formula; space group; functional; remark; formation energy from the elements [eV per atom]; observed
monoclinic Cl₂CsISn; P2₁/m, no. 11; r2SCAN+rVV10; -; -1.49; -
tetragonal As₂CdGe; P4̄m2, no. 115; r²SCAN; -; -0.08; As2CdGe (I-42d): formation enthalpy = -64.8 kJ/mol
cubic Na₈SnSb₄ (sodium tin antimonide); Fd3̄m, no. 227; r2SCAN+rVV10; -; -0.51; -
orthorhombic LaGd₅IrSe₂ (lanthanum gadolinium iridium selenide); Amm2, no. 38; GGA-PBEsol; -; -0.96; -
LuFeNO; P4/mmm; GGA-PBEsol; -; -1.43; -
hexagonal IrSb (iridium antimonide); P6₃/mmc, no. 194; r²SCAN; -; -0.23; -
rhombohedral As₂CdO₆Pb; R3, no. 146; SCAN+rVV10; -; -1.19; -
cubic Ag₂NaIrH₆ (silver sodium iridium hydride); Fm3̄m, no. 225; r²SCAN; -; 0.01; -
triclinic C₃H₁₆Cd₂N₂O₁₄S₃; P1̄, no. 2; r2SCAN+rVV10; -; -0.99; -
tetragonal SrTi₂Pt₂ intermetallic; I4/mmm, no. 139; MS2; doubtful: it includes the strain energy of another functional's geometry; -0.68; -
Rb3Bi2Cl6F3; P-3m1; r2SCAN+rVV10; -; -2.08; -
orthorhombic ZrPdAl intermetallic; Pnma, no. 62; r²SCAN; -; -0.74; -
orthorhombic AsIn₄N₂P; Pmm2, no. 25; LDA; -; -0.02; -
NaCl-type BaPo; -; r²SCAN; -; -1.88; -
AuBe5-type Ni₅Zr; -; r²SCAN; -; -0.30; formation enthalpy = -209.9 kJ/mol (powder, calorimetry)
tetragonal Sc₂FeZn₄Ge₂ (scandium iron zinc germanide); I4/mmm, no. 139; HSE; -; -0.36; -
tetragonal BaCu₂Te₂ (barium copper telluride); I4/mmm, no. 139; r2SCAN+rVV10; -; -0.82; -
α-Bi₂O₅Se; -; GGA-PBE; -; -1.12; formation enthalpy = -959.49 kJ/mol (298.15 K, determinations scatter widely, none recommended, calorimetry)
tetragonal W₅Al₈ intermetallic; I4/m, no. 87; r²SCAN; -; 0.02; -
BiAuHfTe4; P2/m; r2SCAN+rVV10; -; -0.38; -
tetragonal RuZnSn₄ intermetallic; I4/mcm, no. 140; r²SCAN; -; -0.08; -
rhombohedral Rb₂PtH₂ (rubidium platinum hydride); R3̄m, no. 166; r2SCAN+rVV10; -; -0.33; -
orthorhombic CaSn₃PbS₅ (calcium tin lead sulfide); Imm2, no. 44; GGA-PBEsol; -; -0.83; -
tetragonal Ti₃Mo₂Pt intermetallic; P4/mmm, no. 123; optPBE-vdW; -; -0.43; -
hexagonal Sc₂ZrTaN₅ (scandium zirconium tantalum nitride); P6₃/mmc, no. 194; r²SCAN; -; -1.69; -
orthorhombic ThP₇ (thorium phosphide); P2₁2₁2₁, no. 19; r²SCAN; -; -0.46; -
orthorhombic AsNa₂S₄Tl; Pmn2₁, no. 31; r2SCAN+rVV10; -; -0.71; -
monoclinic Hf₃PtS₄Te₄; P2/m, no. 10; SevenNet-l3i5 (machine-learned potential); doubtful: it includes the strain energy of another functional's geometry; -0.87; -
trigonal As₂Se₆Sn₃; P3̄, no. 147; GGA-PBEsol; -; -0.22; -
monoclinic Cd₃MgS₃Se; Cm, no. 8; vdW-DF-C09; -; -0.91; -
rhombohedral CsOsF₆ (cesium osmium fluoride); R3̄m, no. 166; LDA; -; -2.37; -
MoPt3P5; Pca21; r2SCAN+rVV10; -; -0.59; -